Simulation summary

Within HSEsol, Rb2HgSnTe4 (I-42m) is found to have a theoretical minimum direct band gap of 1.66 eV, a ρ of 5.85 g cm⁻³ and a ΔE vs. competing phases of -25 meV atom⁻¹.

Within DFT-HSE06, BiB2O3F3 (P1) is found to have a theoretical minimum direct band gap of 5.84 eV, a ρ of 4.98 g cm⁻³ and a ΔE vs. competing phases of 46 meV atom⁻¹.

monoclinic Na$_{2}$CoSiO$_{4}$ was studied in DFT-r2SCAN, where its theoretical minimum direct band gap equals 2.18 eV.

Within DFT-HSE06, RbSbAsF7 (P21) is found to have a theoretical minimum direct band gap of 6.05 eV.

Within DFT-HSE06, Ca$_{2}$TiSiO$_{6}$ (Fm$\bar{3}$m, #225) is found to have a theoretical minimum direct band gap of 4.08 eV.

Within DFT-HSE06, CsGaF4 (P4/mmm) is found to have a theoretical minimum direct band gap of 8.22 eV.

Ni3TeO6 (C2) was studied in r²SCAN+U, where its theoretical minimum direct band gap equals 2.41 eV. When Ni3TeO6 (R3) is measured, the optical gap is 2.6 eV (roughly, the onset of strong interband transitions, at 4.2 and 300 K, from optical transmittance, on a single crystal).

Within DFT-HSE06, rock-salt CsF (Fm$\bar{3}$m, #225) is found to have a theoretical minimum direct band gap of 7.49 eV.

Sr$_{2}$Lu$_{4}$Hg$_{3}$O$_{11}$ (R$\bar{3}$m, #166) was studied in DFT-HSE06, where its theoretical minimum direct band gap equals 3.47 eV.

Within DFT-HSE06, Mn$_{3}$Fe$_{2}$Se$_{6}$ (C2, #5) is found to have a theoretical minimum direct band gap of 1.65 eV.

CsAlH2 (Cmcm) was studied in DFT-HSE06, where its theoretical minimum direct band gap equals 1.40 eV, its ρ equals 2.80 g cm⁻³ and its ΔE vs. competing phases equals -5 meV atom⁻¹.

CuPt-ordered In$_{0.5}$Al$_{0.5}$P (R3m, #160) was studied in r²SCANh, where its theoretical minimum direct band gap equals 2.63 eV, its ρ equals 3.69 g cm⁻³ and its ΔE vs. competing phases equals 30 meV atom⁻¹. Experiment gives In0.5Al0.5P (alloy, F-43m) a smallest direct gap of 2.69 eV (film, 5 K).

Within DFT-HSE06, GeSb2Se4 (R-3m) is found to have a theoretical minimum direct band gap of 0.52 eV.

Within DFT-r2SCAN, CaIrO$_{4}$ (Fdd2, #43) is found to have a theoretical minimum direct band gap of 0.62 eV.

RbFeZnAs2 (I-4m2) was studied in DFT-HSE06, where its theoretical minimum direct band gap equals 1.10 eV and its ρ equals 4.83 g cm⁻³.

AgGaTe$_{2}$ (Pmc2$_{1}$, #26) was studied in DFT-HSE06, where its theoretical minimum direct band gap equals 0.68 eV and its ρ equals 5.78 g cm⁻³. Measurements on AgGaTe2 (I-42d) find a band gap of 1.32 eV. Measurements on AgGaTe2 (chalcopyrite, I-42d) find a density of 6.05 g/cm³ (X-ray).

Cs2HgF4 (I4/mmm) was studied in r²SCAN+rVV10, where its theoretical minimum direct band gap equals 3.98 eV.

Sr3Lu8O15 (Cm) was studied in DFT-HSE06, where its theoretical minimum direct band gap equals 4.70 eV, its ρ equals 8.72 g cm⁻³ and its ΔE vs. competing phases equals 58 meV atom⁻¹.

Rb$_{2}$PdF$_{6}$ (Fm$\bar{3}$m, #225) was studied in DFT-r2SCAN, where its theoretical minimum direct band gap equals 2.82 eV.

ilmenite-type CuVO$_{3}$ (R$\bar{3}$, #148) was studied in DFT-r2SCAN, where its theoretical minimum direct band gap equals 0.75 eV.

tetragonal LiMnO$_{2}$ was studied in r²SCAN+U, where its theoretical minimum direct band gap equals 1.92 eV.

Sb$_{2}$As$_{2}$Se$_{5}$I$_{2}$ (C2, #5) was studied in DFT-HSE06, where its theoretical minimum direct band gap equals 1.48 eV.

Within DFT-HSE06, Ca$_{2}$MgSi$_{2}$O$_{7}$ (P2$_{1}$/c, #14) is found to have a theoretical minimum direct band gap of 6.43 eV, a ρ of 3.00 g cm⁻³ and a ΔE vs. competing phases of 24 meV atom⁻¹. Experimentally, Ca2MgSi2O7 (akermanite, P-421m) has a density of 2.944 g/cm³ (from X-ray cell).

AgNbI$_{6}$ (P$\bar{3}$1c, #163) was studied in DFT-HSE06, where its theoretical minimum direct band gap equals 1.03 eV.